First-principles data

[DFT (r2SCAN)] GeSi7O16 (P3121), Si 2p core level, reference: silicon, in space group 227: EB measured from E_VBM = 99.84 eV, core-level shift = 1.05 eV, initial-state contribution to the core-level shift = -1.62 eV, screening contribution to ΔEB = 2.68 eV
[DFT (r2SCAN)] Y5Sn (Cmmm): V/N = 30.3 Å³ per atom
[r2SCAN+U+rVV10] Co2MnO6 (Cmce): ⟨μ_spin(Co)⟩ including induced moments = 1 Bohr magnetons, ⟨μ_spin(Mn)⟩ including induced moments = 3 Bohr magnetons
[r2SCAN shifted to the HSE06 gap] Rb3AgSi4 (Pmmn): computed offset of the absorption onset above the band gap = 0.22 eV, direct absorption edge (α = 10 μm⁻¹) = 2.06 eV, theoretical maximum power conversion efficiency of a 0.5 μm thick solar cell from direct absorption = 20.6 %
[DFT (r2SCAN)] MgZr(BO3)2 (R-3), 300 K: frequency at 50% cumulative lattice thermal conductivity for 100 nm grains = 118 cm-1, frequency at 90% cumulative lattice thermal conductivity for 100 nm grains = 285 cm-1
[DFT (r2SCAN)] Ba2As (I41/amd): E_form = -1.07 eV atom⁻¹
[DFT (r2SCAN)] YbIn3 (Pm-3m): intensity reflection coefficient at 450 nm = 79 %, intensity reflection coefficient at 550 nm = 80 %, intensity reflection coefficient at 633 nm = 80 %, intensity reflection coefficient at 650 nm = 80 %
[r2SCAN+rVV10 shifted to the HSE06 gap] TlSnPS4 (Pna21): computed offset of the absorption onset above the band gap = 0.29 eV, direct absorption edge (α = 10 μm⁻¹) = 2.97 eV, coefficient of direct absorption for 589 nm light = 0.00 per μm, theoretical maximum power conversion efficiency of a 0.5 μm thick solar cell from direct absorption = 11.7 %
[evGW0@r2SCAN] SnSbO2I (I4mm): computed Eg^dir = 2.542 eV
[HSEsol] monoclinic NaSbS2 (C2/c), (001) surface, 8.5 Å film: computed Eg^dir = 1.317 eV; vs experimental value: NaSbS2 (alloy, Fm-3m): smallest direct gap = 2.0 eV (film, optical absorption)
[r2SCAN+rVV10] Bi2Te2S (P21/m): computed minimum vertical gap between the valence and conduction bands = 0.73 eV, computed band gap including spin-orbit coupling = 0.09 eV; vs experimental value: Bi2Te2S (R-3m): band gap = 0.22 eV (polycrystal, from the Seebeck coefficient against temperature)
[BLYP] ordered Rb0.5Na0.5Mg0.25Zn0.75As (Fmm2): energy of mixing ΔE_mix (reference states: RbNaMg2As2 and RbNaZn2As2, both in space group P4mm) = -6.860 meV/atom